Q: What does r2SCAN give for orthorhombic RuB2 ((100) biaxial strain, ε = +0.5%) (remark: without LO-TO splitting)?
A: The maximum zone-center phonon frequency (no LO-TO splitting) is 829 cm^-1.

Q: What does r²SCAN+D4 give for Sb2S2Te [I4/mmm]?
A: The formation energy is -0.1 eV/atom.

Task: estimate the r2SCAN result for calcite-type InBO3.
Answer: abs(C_Q) for B 2.71 MHz, max. NQR freq. (B) 1.36 MHz, principal EFG component V_zz at the O site -8.30 ×10²¹ V/m², EFG asymmetry parameter η at the O site 0.26, abs(C_Q) for O 5.14 MHz and max. NQR freq. (O) 1.52 MHz

Q: What does PBEsol give for barium lithium silver arsenide (Ba4Li3AgAs4) [Imm2] (in the unit cell of Ba4Li3AgP4) (remark: doubtful)?
A: The relative permittivity ε_r (electronic contribution, averaged over directions) is 10.75 and the directionally averaged long-wavelength refractive index is 3.279.

Q: What does HSE06 + spin-orbit coupling give for free carriers (electrons) in zircon-type VYO4?
A: The highest power factor normalised by the relaxation time at 300 K is 4.4 ×10¹⁰ W/(m K² s), the highest power factor normalised by the relaxation time at 600 K is 12 ×10¹⁰ W/(m K² s) and the highest power factor normalised by the relaxation time at 900 K is 20 ×10¹⁰ W/(m K² s).

Task: estimate the r²SCAN+rVV10 result for C12H12N2O2 [P21/c].
Answer: hole effective mass at 4° from the a axis 10 m0 and hole effective mass along [010] 36 m0

Q: What does r²SCAN with hybrid band edges give for the interface between amorphous P0.9Ta0.1O2.5 and InP (remark: a learned potential made the glass; this method failed its lab check)?
A: The conduction band offset (barrier for electrons) is 4.157 eV and the valence band offset (barrier for holes) is 2.921 eV.

Q: What does r2SCAN give for YbSr2SbO6 [P21/c]?
A: The abs(C_Q) for Sb is 10.0 MHz and the max. NQR freq. (Sb) is 2.66 MHz.

Task: estimate the r2SCAN result for scandium rhodium copper silicide (ScRhCuSi2) [I-4m2].
Answer: principal EFG component V_zz at the Cu site 2.35 ×10²¹ V/m², EFG asymmetry parameter η at the Cu site 0.00, abs(C_Q) for Cu 12.5 MHz, max. NQR freq. (Cu) 6.25 MHz, principal EFG component V_zz at the Si site -0.90 ×10²¹ V/m² and EFG asymmetry parameter η at the Si site 0.86

Q: What does r2SCAN give for AlZn2O2N [Cmc21]?
A: The B/G ratio is 2.48, the speed of sound (longitudinal) is 7.09 km/s, the transverse sound velocity is 3.63 km/s, the average sound speed v_avg is 4.07 km/s, the Debye temperature is 541 K and the theoretical minimum κ_L is 1.6 W/mK.

Q: What does r2SCAN give for Cu4Ca3Ra2TlO11 [Pmm2]?
A: The nearest-neighbour bond length d(Cu–O) is 1.91 Å, the nearest-neighbour bond length d(Tl–O) is 2.10 Å, the nearest-neighbour bond length d(Ca–O) is 2.38 Å and the nearest-neighbour bond length d(Ra–O) is 2.76 Å.

Task: estimate the r²SCAN+U result for thallium zinc molybdenum fluoride (TlZnMoF6) [Imma].
Answer: absolute value of the spin moment μ_S at the Mo site (SOC included) 1.74 μB

Task: estimate the r2SCAN result for B on Ga's site next to B on Ga's site in wurtzite GaN [P63mc].
Answer: ΔE relative to the closest pair (lowest found, q = 0, d = 4.5 Å) -0.28 eV

Task: estimate the r2SCAN result for Sc2NiGe6 [Cmmm].
Answer: mass per unit volume 6.23 g/cm³, energy relative to competing phases 46 meV per atom, E_coh per atom 4.43 eV/atom and N(E_F) 0.29 per eV per atom

Q: What does r2SCAN give for intermetallic Mn2Co3Ni [Cmmm]?
A: The incompressibility is 169 GPa.

Task: estimate the r2SCAN result for MgN2O6 [Pa-3].
Answer: strongest infrared line wavenumber 1413 cm^-1, band strength A of the most intense IR absorption 3894 km/mol, sum of infrared (IR) band intensities 5035 km/mol and highest infrared-active longitudinal optical mode frequency 1511 cm^-1

Task: estimate the r2SCAN result for holmium platinum antimonide (HoPtSb) [F-43m].
Answer: dimensionless Fröhlich coupling strength for electrons 0.025, electron polaron binding energy E_p 0.43 meV, e⁻ polaron eff. mass 0.047 m0, hole Fröhlich coupling constant 0.056, polaronic binding energy of a hole 0.97 meV and hole-polaron mass m_pol 0.24 m0

Task: estimate the r2SCAN result for intermetallic Sc8CuAg2 [C2/m] (remark: metallic, and in good metals electrons carry most of the heat).
Answer: B/G ratio 1.99, speed of sound (longitudinal) 5.17 km/s, transverse sound velocity 2.84 km/s, average sound speed v_avg 3.16 km/s, Debye temperature 338 K and theoretical minimum κ_L 0.78 W/mK

Q: What does r2SCAN give for intermetallic ScPt2In7 [I4/mmm]?
A: The absorptive part of the interband relative permittivity at 3 eV is 16 and the absorptive part of the interband relative permittivity at 5 eV is 6.0.

Task: estimate the r²SCAN+rVV10 result for pyrargyrite Ag3SbS3.
Answer: formation energy -0.2 eV/atom
As measured, it has a formation enthalpy of -0.209 eV per atom (at 298 K, by electromotive force measurements).

Task: estimate the PBEsol result for the (10-10) surface of Fr2HCl [R-3m] (8.2 Å film).
Answer: surface ionization energy 2.8 eV

Task: estimate the r2SCAN result for Sr3Ge3Si [C2/m].
Answer: lightness (L*) 71, a* 2, b* coordinate in CIELAB colour space -2 and chroma (C*_ab) 3

Task: estimate the r2SCAN result for GaCaSbO5 [C2/c].
Answer: average atomic basin volume of calcium from Bader analysis 12.4 Å^3, average atomic basin volume of gallium from Bader analysis 8.8 Å^3, average atomic basin volume of antimony from Bader analysis 8.7 Å^3 and average atomic basin volume of oxygen from Bader analysis 14.4 Å^3

Task: estimate the HSE06 result for a Sc vacancy (V_Sc) in sodium neodymium scandium telluride (Na3NdSc2Te6) [C2/m] (remark: 4f levels left out).
Answer: (-/3-) thermodynamic transition level above the valence band edge 0.60 eV and (-/3-) thermodynamic transition level below the conduction band edge 0.92 eV